Calculated properties

Within PBE+D3(BJ), In3GaTe2Se2 (P3m1) is found to have an a-axis length of 4.115 Å and a length of lattice vector c of 16.89 Å.
S incorporated on the O sublattice (next to 4 Zn) in MgZn5O6 (P2) (1/12 substitution) was studied in r²SCAN, where its a-axis length equals 4.642 Å, its lattice parameter b equals 4.639 Å, its length of lattice vector c equals 7.277 Å, its average distance from the impurity site to the 4 nearest atoms equals 2.232 Å and its change in average atomic volume equals 4.365 %.
Within GGA-PBE, HfTiCSi (Pmc21) is found to have an a-axis length of 3.332 Å, a lattice parameter b of 4.812 Å, a length of lattice vector c of 6.645 Å, a ρ of 8.308 g/cc, a mean nearest-neighbour (NN) spacing of 2.250 Å and a minimum atomic pair distance r_min of 2.076 Å.
Within GGA-PBEsol, L10 TiGa (P4/mmm) is found to have an a-axis length of 2.780 Å, a length of lattice vector c of 3.907 Å, a ρ of 6.468 g/cc and a mean nearest-neighbour (NN) spacing of 2.771 Å.
Within GGA-PBEsol, hcp Sc (at 6 gigapascals) is found to have an a-axis length of 3.185 Å, a length of lattice vector c of 4.918 Å, a ρ of 3.457 g/cc, a mean nearest-neighbour (NN) spacing of 3.070 Å, a shortest Sc–neighbor distance in the first coordination shell of 3.070 Å and a longest center-to-vertex distance in the Sc coordination polyhedron of 3.185 Å. Measurements on Sc (hcp, P63/mmc) at ambient pressure find a = 3.309, c = 5.256 Å. Measurements on Sc (hex, P63/mmc) at ambient pressure find a density of 2.99 g/cm³.
SrBe2N2 (I4/mcm) was studied in GGA-PBEsol, where its a-axis length equals 5.601 Å, its length of lattice vector c equals 7.456 Å, its ρ equals 3.796 g/cc and its mean nearest-neighbour (NN) spacing equals 1.858 Å. Measurements on it find a = 5.621, c = 7.551 Å (diffraction).
Within GGA-PBE, Cd2SeTe (R3m) is found to have an a-axis length of 4.541 Å and a length of lattice vector c of 44.43 Å.
KCl was studied in GGA-PBEsol, where its a-axis length equals 6.247 Å, its ρ equals 2.031 g/cc, its mean nearest-neighbour (NN) spacing equals 3.124 Å and its K–neighbour distance averaged over the 6 closest atoms equals 3.124 Å. Measurements on it find a = 6.28 Å (298 K, x-ray diffraction) and a density of 1.988 g/cm³ (directly measured bulk density).
rock-salt ScSb (Fm-3m) (at 4.5 gigapascals) was studied in GGA-PBEsol, where its a-axis length equals 5.701 Å, its ρ equals 5.975 g/cc, its mean nearest-neighbour (NN) spacing equals 2.851 Å, its shortest Sc–neighbor distance in the first coordination shell equals 2.851 Å, its longest center-to-vertex distance in the Sc coordination polyhedron equals 2.851 Å and its dilatation ΔV/V equals -5.458 %. When ScSb (rock-salt, Fm-3m) at ambient pressure is measured, a = 5.86 Å.
Within GGA-PBE, Hf incorporated on the Ta sublattice in Li2TaNbO6 (R3) (1/4 substitution) is found to have an a-axis length of 5.201 Å, a length of lattice vector c of 14.03 Å, an average distance from the impurity site to the 6 nearest atoms of 2.080 Å and a change in average atomic volume of 0.995 %.
Within GGA-PBEsol, beta′-MgAg (at 10 gigapascals) is found to have an a-axis length of 3.168 Å, a ρ of 6.900 g/cc, a mean nearest-neighbour (NN) spacing of 2.744 Å, a shortest Ag–neighbor distance in the first coordination shell of 2.744 Å, a longest center-to-vertex distance in the Ag coordination polyhedron of 2.744 Å and a dilatation ΔV/V of -10.11 %. In the lab, MgAg (beta', Pm-3m) at ambient pressure shows a density of 6.033 g/cm³ (single crystal, 300 K). In the lab, MgAg (Pm-3m) at ambient pressure shows a = 3.23 Å (diffraction).
Within GGA-PBEsol, rhombohedral Sb (R-3m) (at 2 gigapascals) is found to have an a-axis length of 4.284 Å, a length of lattice vector c of 10.79 Å, a ρ of 7.072 g/cc, a mean nearest-neighbour (NN) spacing of 2.920 Å, a shortest Sb–neighbor distance in the first coordination shell of 2.920 Å and a longest center-to-vertex distance in the Sb coordination polyhedron of 3.210 Å. As measured, Sb (A7, R-3m) at ambient pressure has a = 4.307, c = 11.273 Å (299 K). As measured, Sb (antimony, A7 (arsenic type), R-3m) at ambient pressure has a density of 6.7 g/cm³.